DFT results

| Crystal | Symmetry | System | observed | Method | Volume [A^3/atom] |
|---|---|---|---|---|---|
| GeMn3N | Cmcm | - | - | PBE | 11.3 |
| BrOTl | R-3m | - | - | vdW-DF3-opt2 | 20.8 |
| CdSe | Fm-3m | - | CdSe (P63mc): volume = 28.05 Å³/atom (diffraction) | TPSS | 23.4 |
| CrV12 | I4/m | - | - | PBE | 13.3 |
| gamma-BrCu | F-43m | - | volume = 23.09 Å³/atom (diffraction) | PET-OMat-S (machine-learned potential) | 23.2 |
| Ir3La2Si5 | Ibam | - | - | r2SCAN | 17.6 |
| F7InTe | P-1 | - | - | r²SCAN+rVV10 | 15.4 |
| Li2Se2 | P63/mmc | - | - | r²SCAN+rVV10 | 19.1 |
| rock-salt AsLa | - | - | volume = 29.09 Å³/atom (diffraction) | PET-OMAD-S (machine-learned potential) | 28.9 |
| Fe4Li2O7 | P21 | - | - | r²SCAN+U | 12.4 |
| ThGeTe4 | Cmc21 | - | - | r²SCAN+D4 | 34.2 |
| NaGeO(AsO4) | C2/c | - | - | r²SCANh | 11.0 |
| K2ZnF4 | I4/mmm | - | volume = 15.42 Å³/atom (diffraction) | PBEsol | 15.4 |
| AgAlF6Tl2 | Fm-3m | - | - | r2SCAN | 15.3 |
| half-Heusler HfPtSn | - | - | volume = 20.94 Å³/atom (diffraction) | r2SCAN | 21.3 |
| Al3PSb2 | I-4m2 | - | - | PET-OMat-S (machine-learned potential) | 26.8 |
| NiAs-type ScTe | - | ε_[0001] = +1.2%, uniaxial | - | PBEsol | 24.6 |
| BiSb | R-3m | - | - | r2SCAN | 34.3 |
| CMoNbSi | P-6m2 | - | - | PBEsol | 13.1 |
| I2Mg | P63mc | - | I2Mg (P-3m1): volume = 34.18 Å³/atom (150 K, diffraction) | r²SCAN+rVV10 | 34.3 |
| GaIr4VW2 | Pmm2 | - | - | r2SCAN | 14.5 |
| BeMn | Pm-3m | - | - | r2SCAN | 10.1 |
| BaCo2As2 | I4/mmm | - | - | PBEsol | 18.8 |
| hexagonal close-packed Mg | - | - | volume = 23.79 Å³/atom (diffraction) | PW91 | 22.9 |
| BiCl3 | P-3 | - | BiCl3 (Pna21): volume = 27.58 Å³/atom (diffraction) | r²SCAN+D4 | 27.4 |
| cubic BP | - | - | volume = 11.68 Å³/atom (diffraction) | PET-MAD-S 1.6 (machine-learned potential) | 11.7 |
| AlGeNaO4 | Pnma | - | - | r2SCAN | 9.4 |
| AgLu2Pd | Fm-3m | - | - | PBEsol | 20.4 |
| K3O13U4 | I4mm | - | - | r²SCAN+U | 15.2 |
| Br6InLuRb2 | P21/c | - | - | r²SCAN+rVV10 | 35.8 |
| BaS3Te | P21/m | - | - | r2SCAN | 29.7 |
| MoP | P-6m2 | ε_[1-100] = -1.5%, uniaxial | unstrained MoP (P-6m2): volume = 14.35 Å³/atom (diffraction) | LDA | 13.9 |